Formula & Space group & System & Method & Remark & Result & lab value \\
\hline
CsNdNb$_2$O$_7$ & #123 & - & r2SCAN meta-GGA & 4f levels left out & energy above hull 42 meV/atom; density 5.58 g/cm³ & - \\
PtSi & #63 & - & r2SCAN-L & - & formation energy -0.5 eV/atom & PtSi (Pnma): formation enthalpy = -120 kJ/mol (298.15 K) \\
SrCaSn2O6 & Pmn21 & - & r2SCAN meta-GGA & - & elastic constant (C44) 86.4 GPa; elastic constant (C55) 83.1 GPa; elastic constant (C66) 95.9 GPa & - \\
LaCeSiCl2 & P3m1 & - & HSE06 hybrid DFT & - & computed band gap 0.7 eV & - \\
beta-YSF & - & - & r2SCAN+D4 & - & density 3.95 g/cm³; energy above competing phases 53 meV/atom & density = 3.93 g/cm³ (hexagonal β, 293 K, directly measured, not X-ray, direct density measurement) \\
Sc$_5$TiIr$_6$ & #71 & - & r2SCAN meta-GGA & - & wavelength (dip in reflectance) 460 nm; reflectance (dip in reflectance) 37 % & - \\
Mg$_3$(BO$_3$)$_2$ & #58 & F$_{O}$ center, site multiplicity 8, Wyckoff letter h, frac. coords 0.2 0.7 0.36 & r2SCAN with HSE06 band edges & - & emission width at 300 K (hole capture at charge -1) 1.08 eV & - \\
RbBaInBr$_6$ & #163 & - & r2SCAN+rVV10 & - & electrons per atom (filled shells, Rb 4p) 6.0; band centre from the valence band top (filled shells, Rb 4p) -8.95 eV; electrons per atom (filled shells, Ba 5p) 6.0; band centre from the valence band top (filled shells, Ba 5p) -11.15 eV; electrons per atom (filled shells, In 5s) 0.9; band centre from the valence band top (filled shells, In 5s) -5.33 eV & - \\
TiSi$_2$(010) [Cmcm] on a SrBr$_2$(001) substrate & - & - & r2SCAN+rVV10 & this method failed a lab check: work of separation & work of separation 0.67 J/m² & - \\
Mg(BF$_4$)$_2$ & #12 & hole transport & r2SCAN + SOC & The holes are so heavy that they may hop rather than move in bands, which the calculation assumes & highest power factor over relaxation time (300 K) 10 ×10¹⁰ W/(m K² s); highest power factor over relaxation time (600 K) 12 ×10¹⁰ W/(m K² s); highest power factor over relaxation time (900 K) 12 ×10¹⁰ W/(m K² s) & - \\
SrPd$_2$Au$_3$ & #191 & - & r2SCAN meta-GGA & - & elastic constant (C11) 162 GPa; elastic constant (C12) 83.3 GPa; elastic constant (C13) 82.8 GPa; elastic constant (C33) 213 GPa; elastic constant (C44) 43.8 GPa & - \\
Y$_4$MgTe$_5$ & #87 & - & r2SCAN+rVV10 & - & electrons per atom (filled shells, Y 4d) 2.3; electrons per atom (filled shells, Te 5s) 1.7; band centre from the Fermi level (filled shells, Te 5s) -12.88 eV; electrons per atom (filled shells, Te 5p) 4.7; band centre from the Fermi level (filled shells, Te 5p) -4.54 eV & - \\
TiNbNi2Zn2 & P-3m1 & at 20 GPa & DFT (PBEsol) & - & lowest optical phonon at the zone centre (negative if imaginary) 109.3 cm⁻¹ & - \\
Ca2Pt3Ge5 & Cmc21 & - & r2SCAN meta-GGA & - & states at the Fermi level per eV per atom of its element (Ca 3d) 0.20; states at the Fermi level per eV per atom of its element (Pt 5d) 0.18; states at the Fermi level per eV per atom of its element (Ge 4s) 0.052; states at the Fermi level per eV per atom of its element (Ge 4p) 0.27 & - \\
TiMo$_2$S$_4$ & #12 & - & r2SCAN meta-GGA & - & states at the Fermi level 0.23 per eV per atom & - \\
Y$_5$PtGa$_2$ & #55 & - & r2SCAN meta-GGA & - & mean Bader charge (Y) 1.47 e; mean Bader charge (Pt) -2.90 e; mean Bader charge (Ga) -2.24 e & - \\
VF$_4$ & #14 & - & r2SCAN+U+rVV10 & - & shear modulus 24.1 GPa; Young's modulus 56.6 GPa; Poisson ratio 0.18; density 3.49 g/cm³; hydrostatic bulk modulus 25.9 GPa; universal anisotropy index 3.2 & density = 3.15 g/cm³ (293 K, pyknometry) \\
Rb5ErHfMo6O24 & R-3c & - & r2SCAN meta-GGA & - & electron density of states mass 6.2 m_e; effective density of conduction states at 300 K 3.8e+20 per cm³; distance to the next conduction band 0.00 eV; hole mass 13 m_e; hole density of states mass 16 m_e; effective density of valence states at 300 K 1.6e+21 per cm³ & - \\
TmPt$_4$ & #74 & - & r2SCAN meta-GGA & - & bulk modulus 204 GPa & - \\
Zn5S2SeTe2 & Cm & - & DFT (PBEsol) & - & lowest optical phonon at the zone centre (negative if imaginary) 48.67 cm⁻¹ & - \\
Tl4YNp3S8 & R-3m & - & r2SCAN+rVV10 & - & hole mass (in the ab plane) 0.85 m_e & - \\
ZrNi$_4$P$_2$ & #136 & - & DFT (PBEsol) & doubtful: the average over energy may be far from the value at the Fermi level itself, and can even change the other way & density of states within about 0.4 eV of the Fermi level 0.697 states/eV per atom & - \\
tetragonal ZrO$_2$ & - & - & r2SCAN meta-GGA & - & mean linear thermal expansion (100 K) 5.7 ppm/K; mean linear thermal expansion (200 K) 9.2 ppm/K; mean linear thermal expansion (300 K) 10.7 ppm/K; mean linear thermal expansion (400 K) 11.4 ppm/K; mean linear thermal expansion (500 K) 11.8 ppm/K; mean linear thermal expansion (700 K) 12.2 ppm/K & linear thermal expansion coefficient = 10 10⁻⁶/K (tetragonal, ceramic, yttria-stabilised (Y-TZP)) \\
Pd2Pt2Cu & R-3m & - & r2SCAN meta-GGA & - & colour CIELAB (L*) 87; colour CIELAB (a*) 0.00; colour CIELAB (b*) 7; colour CIELAB (C*) 7 & - \\